First-principles data

According to B3LYP, monoclinic CASN (CaAlSiN₃) (space group Cc) has a formation enthalpy of -1.5 eV/atom.
According to DFT-r2SCAN, monoclinic AlCaO₆ScSi (space group P2₁/c) has a formation enthalpy of -3.4 eV/atom.
According to r²SCAN+rVV10, monoclinic Br₂H₆N₂Pb (space group C2/m) has a formation enthalpy of -0.6 eV/atom.
Experiment gives Sc2Co (I4/mcm) a formation enthalpy of -80.2 kJ/mol (by direct synthesis calorimetry). According to DFT-r2SCAN, Sc2Co (space group I4/mcm) has a formation enthalpy of -0.2 eV/atom.
According to DFT-r2SCAN, tetragonal FeNi₆Pt (space group P4/mmm) has a formation enthalpy of -0.1 eV/atom.
According to DFT-r2SCAN, monoclinic N₄Np₂TaU (space group P2/m) has a formation enthalpy of -1.5 eV/atom.
According to DFT-r2SCAN, orthorhombic MgSr₃Zn₃ (space group Cmcm) has a formation enthalpy of -0.2 eV/atom.
According to DFT-r2SCAN, orthorhombic AsGdO (space group Amm2) has a formation enthalpy of -2.5 eV/atom.
According to DFT (LDA), triclinic C₁₀H₂F₄O₂S (space group P-1) (remark: doubtful: it includes the strain energy of another functional's geometry) has a formation enthalpy of -0.5 eV/atom.
At the DFT-r2SCAN level, Mg2Ag2Au3 (space group C2/m) shows a formation enthalpy of -0.3 eV/atom.
According to MS-PBEl, orthorhombic K₃NbO₂S₂ (space group Fmm2) (remark: doubtful: it includes the strain energy of another functional's geometry) has a formation enthalpy of -1.8 eV/atom.
At the r²SCAN+rVV10 level, monoclinic Pt₅RhTe₁₂ (space group C2/m) shows a formation enthalpy of -0.4 eV/atom.
At the DFT-r2SCAN level, orthorhombic Au₅Cu₂Mn (space group Pbam) shows a formation enthalpy of -0.1 eV/atom.
According to DFT-r2SCAN, a random alloy of La0.5Sc0.5VO4 (space group I41/amd) has a formation enthalpy of -3.2 eV/atom.
At the r²SCAN+rVV10 level, hexagonal AsBrHg₃Se₄ (space group P6₃mc) shows a formation enthalpy of -0.3 eV/atom.
At the DFT-r2SCAN level, rhombohedral CrRu₇Si₈ (space group R3) shows a formation enthalpy of -0.6 eV/atom.
At the DFT-PBEsol level, orthorhombic GdInNi₂Pd₂ (space group Imm2) shows a formation enthalpy of -0.5 eV/atom.
According to DFT-r2SCAN, monoclinic Ba₄CmIr₃O₁₂ (space group C2/m) has a formation enthalpy of -2.2 eV/atom.
Experiment gives NiS (millerite, R3m) a formation enthalpy of -82 kJ/mol (298.15 K). According to DFT-r2SCAN, cubic nickel monosulfide (NiS) (space group Fm-3m) has a formation enthalpy of -0.4 eV/atom.
At the DFT-PBEsol level, trigonal AgB₂F₈Ni (space group P-3m1) shows a formation enthalpy of -2.1 eV/atom.
According to DFT-r2SCAN, hexagonal Al₃PtSc₃Si₂ (space group P-62m) has a formation enthalpy of -0.9 eV/atom.
Experiment gives Pb3Zr5 (P63/mcm) a formation enthalpy of -404 kJ/mol (by direct synthesis calorimetry). According to DFT-r2SCAN, hexagonal Pb₃Zr₅ (space group P6₃/mcm) has a formation enthalpy of -0.4 eV/atom.
According to rev-vdW-DF2, rhombohedral Al₄SSb₄Zn (space group R3m) (remark: doubtful: it includes the strain energy of another functional's geometry) has a formation enthalpy of -0.3 eV/atom.
At the DFT-r2SCAN level, hexagonal GaGe₁₁Mn₁₂Sc₂ (space group P-6m2) shows a formation enthalpy of -0.3 eV/atom.